Simulation summary

Al2C2Sn (space group P-3m1, no. 164) was studied in LAK, where its enthalpy of formation equals 0.44 eV/atom.
Within r²SCAN+U+rVV10 fit to orders, NiCoO2 (space group P4/mmm) is found to have a Curie-Weiss temperature from energy mapping of -289 K.
Within hybrid DFT (HSE06), AgO6TaW (space group R3, no. 146) is found to have a calculated band-gap energy of 3.17 eV.
C7Hf2N14Sr3 (space group C2221, no. 20) was studied in DFT (r2SCAN), where its volume per atom equals 16.2 Å3/atom.
An ultrathin sheet of BN (space group Fmm2, no. 42) (5-layer stack) was studied in rev-vdW-DF2, where its avg. NN distance r_NN equals 1.450 angstrom and its avg. interlayer spacing equals 3.318 angstrom.
rocksalt InN was studied in DFT (r2SCAN), where its volume per atom equals 12.6 Å3/atom. In experiments on InN (P63mc), the volume is 15.39 Å³/atom (diffraction).
CaF6Li2Mg (space group P21, no. 4) was studied in hybrid DFT (HSE06), where its calculated minimum direct band gap equals 9.81 eV.
Cr3F7 (space group P-1, no. 2) was studied in r²SCAN+U, where its calculated band-gap energy equals 2.39 eV.
Ga2P4Zn (space group C2/c, no. 15) was studied in DFT (r2SCAN), where its ρ_calc equals 3.95 g/cm³, its signed distance to the hull of all other phases (positive above) equals 23 meV per atom and its cohesive energy equals 3.38 eV/atom.
Within DFT (r2SCAN), Al4Au3 (space group I4/mmm, no. 139) is found to have a ρ_calc of 9.56 g/cm³, a signed distance to the hull of all other phases (positive above) of 73 meV per atom, a cohesive energy of 3.88 eV/atom and a total density of states (TDOS) at E_F of 0.26 per eV per atom.
A sheet of SbAsI6 (space group R3) (1 layer) was studied in PBE0@PBE, where its calculated band-gap energy equals 3.37 eV.
Within hybrid DFT (HSE06), In2S2Te3 (space group Cmc21, no. 36) is found to have a calculated minimum direct band gap of 1.58 eV.